Simulation summary

Cd1 Hg1 Te2 (P4̄m2) / DFT (r2SCAN) / cell volume per atom 35.4 A^3/atom
Au4 Cr1 (I4/m), parallel spins / DFT (LDA) / cell volume per atom 15.9 A^3/atom
Al4 C1 O4 (Cmc2₁), -1% (001) biaxial strain / DFT (r2SCAN) / cell volume per atom 12.2 A^3/atom [experimental value: unstrained Al4 C1 O4 (Cmc21): volume = 12.46 Å³/atom (diffraction)]
As3 Hf4 P1 (P3̄m1) / DFT (r2SCAN) / cell volume per atom 19.2 A^3/atom
Ca₃Ga₂Si₃O₁₂ garnet / DFT (r2SCAN) / cell volume per atom 10.8 A^3/atom [experimental value: volume = 10.85 Å³/atom (diffraction)]
B4 Ti1 Y1 (P6/mmm) / DFT-PBEsol / cell volume per atom 9.9 A^3/atom
Al4 Au1 Ru1 Y2 (Amm2) / DFT (r2SCAN) / cell volume per atom 19.3 A^3/atom
Ge3 Sb3 Ti10 (P6̄2m) / DFT (r2SCAN) / cell volume per atom 17.4 A^3/atom
S1 Se2 Ta7 (Cm) / DFT (r2SCAN) / cell volume per atom 19.1 A^3/atom
C2 Ge2 Sn1 (Ima2) / PET-MAD-S 1.6 (machine-learned potential) / cell volume per atom 16.5 A^3/atom
Hf1 In3 Nb2 Ti6 (Cmmm) / PET-OMat-S (machine-learned potential) / cell volume per atom 18.9 A^3/atom
Al1 Fe2 Pt1 (P4/mmm) / DFT (r2SCAN) / cell volume per atom 13.3 A^3/atom
Ca2 Cu1 F8 (C2/m), +3% (010) biaxial strain / DFT-PBEsol / cell volume per atom 13.5 A^3/atom
GaAl5PAs5 (P3m1), +1.2% biaxial strain in the (0001) plane / DFT (r2SCAN) / cell volume per atom 22.9 A^3/atom
Cd1 Mg3 O4 (Pmn2₁) / DFT (r2SCAN) / cell volume per atom 12.8 A^3/atom
F12 H12 Hf1 Ir1 O4 (P1̄) / r²SCAN+rVV10 / cell volume per atom 9.7 A^3/atom
Ag2 Al1 S4 Sr1 (I222) / DFT (r2SCAN) / cell volume per atom 21.7 A^3/atom
Os3 P6 Sb2 W1 (Cm) / DFT (r2SCAN) / cell volume per atom 16.5 A^3/atom
CuTi2O5 (C2/c) / DFT (r2SCAN) / cell volume per atom 10.5 A^3/atom
Ba3Fe2PbO9 (P-3m1) / PET-OMat-S (machine-learned potential) / cell volume per atom 14.1 A^3/atom
uzonite (As₄S₅) / MACE-MPA-0+D3(BJ) (machine-learned potential) / cell volume per atom 25.3 A^3/atom [experimental value: volume = 25.17 Å³/atom (diffraction)]
DyPS4 (I41/acd) / DFT (r2SCAN) / cell volume per atom 22.8 A^3/atom [experimental value: volume = 22.92 Å³/atom (diffraction)]
LiBaCaCuO4 (Pmm2), 2 + 2 superlattice / DFT (r2SCAN) / cell volume per atom 13.4 A^3/atom
BeSnGe2P4 (I-4) / MACE-MPA-0 (machine-learned potential) / cell volume per atom 20.8 A^3/atom
alluaudite Na₂MnFe₂(PO₄)₃ / r²SCAN+U / cell volume per atom 11.1 A^3/atom
α-Cr₂O₃ / DFT-PBE / cell volume per atom 9.7 A^3/atom [experimental value: volume = 9.64 Å³/atom (298 K, diffraction)]
As3 Ga3 In1 N1 (Pm), +3% (010) biaxial strain / HSEsol / cell volume per atom 21.0 A^3/atom
Cs2As2OF10 (P21/m) / DFT (r2SCAN) / cell volume per atom 17.6 A^3/atom
Ti5Re4Al (P4/mmm) / DFT (r2SCAN) / cell volume per atom 15.2 A^3/atom
Al1 K1 Se2 (I4̄2d), at 4 GPa / DFT (r2SCAN) / cell volume per atom 25.3 A^3/atom
TiPt2Zn3 (C2/m) / DFT (r2SCAN) / cell volume per atom 14.5 A^3/atom
As1 Ca2 Pd1 (Amm2) / DFT (r2SCAN) / cell volume per atom 24.1 A^3/atom